Values from experiment

BaSm2PtO5 (P4/mbm, 18 atoms per cell, diffraction) | experimental | volume of the conventional unit cell 263.6 Å³, or 14.64 Å³ per atom